{"compound": "Sn2Se5", "space_group": "C2/m", "method": "BEEF-vdW", "volume [Å3/atom]": 31.8}
{"compound": "Sn2Si4C5Ge", "space_group": "Pmm2", "system": "at p = 10 GPa", "method": "HISS", "volume [Å3/atom]": 12.6}
{"compound": "Y3Ag3Ge2Si", "space_group": "P-62m", "method": "r²SCAN", "volume [Å3/atom]": 20.4}
{"compound": "Mn4O7", "space_group": "P-1", "method": "r²SCAN", "volume [Å3/atom]": 10.0}
{"compound": "MgNiRhIn", "space_group": "F-43m", "method": "r²SCAN", "volume [Å3/atom]": 15.0}
{"compound": "Pt6Si5", "space_group": "P21/m", "method": "r²SCAN", "volume [Å3/atom]": 15.3}
{"compound": "Ag2SiTe3", "space_group": "P2_1/c", "method": "SevenNet-0 (machine-learned potential)", "volume [Å3/atom]": 29.8}
{"compound": "caesium silver bismuth bromide double perovskite", "method": "vdW-DF-cx", "volume [Å3/atom]": 35.4}
{"compound": "ZnHfO3", "space_group": "R3c", "method": "r²SCAN", "volume [Å3/atom]": 11.5}
{"compound": "SrCa4Au2O8", "space_group": "I4/mmm", "method": "r²SCAN", "volume [Å3/atom]": 13.6}
{"compound": "Ta3S4", "space_group": "P6_3/m", "method": "r²SCAN", "volume [Å3/atom]": 19.2}
{"compound": "Nb2NiGe", "space_group": "P2_1/m", "method": "r²SCAN", "volume [Å3/atom]": 15.5}
{"compound": "PbHfO3", "space_group": "R-3", "experimental value": "PbHfO3 (Pbam): volume = 13.97 Å³/atom (diffraction)", "method": "PBEsol", "volume [Å3/atom]": 16.5}
{"compound": "ScZrTiAl", "space_group": "P4/nmm", "method": "r²SCAN", "volume [Å3/atom]": 19.7}
{"compound": "Ga4BNP4", "space_group": "Cm", "method": "PET-OMAD-S (machine-learned potential)", "volume [Å3/atom]": 16.2}
{"compound": "La3Pt2AgIn3", "space_group": "P-62m", "method": "r²SCAN", "volume [Å3/atom]": 24.6}